DFT results

At the DFT (PBE) level, TaKO3 [Ima2] (compare: structure) shows a V_atom (PBE) of 15.99 A^3/atom and a PBE formation energy of -2.617 eV per atom. Experimentally, TaKO3 (Pm-3m) has a volume of 12.69 Å³/atom (298 K, diffraction). Experimentally, TaKO3 (perovskite, Pm-3m) has a formation enthalpy of -1408 kJ/mol (powder, calorimetry).
At the DFT (PBE) level, NiAs-type IrSb (compare: mixture) shows a V_atom (PBE) of 20.01 A^3/atom and a PBE formation energy of -0.163 eV per atom.
At the DFT (PBE) level, LaCN2I [P2_1/m] (compare: mixture) shows a V_atom (PBE) of 23.19 A^3/atom and a PBE formation energy of -0.956 eV per atom.
According to DFT (PBE), ZrSiSb [P4/nmm] (compare: mixture) has a V_atom (PBE) of 20.49 A^3/atom and a PBE formation energy of -0.599 eV per atom.
At the DFT (PBE) level, Br2O3 [P1] (compare: elements) shows a V_atom (PBE) of 25.17 A^3/atom and a PBE formation energy of 0.244 eV per atom.
At the DFT (PBE) level, NiNdAs [P6_3/mmc] (compare: mixture) (remark: 4f levels left out) shows a V_atom (PBE) of 19.84 A^3/atom and a PBE formation energy of -1.034 eV per atom.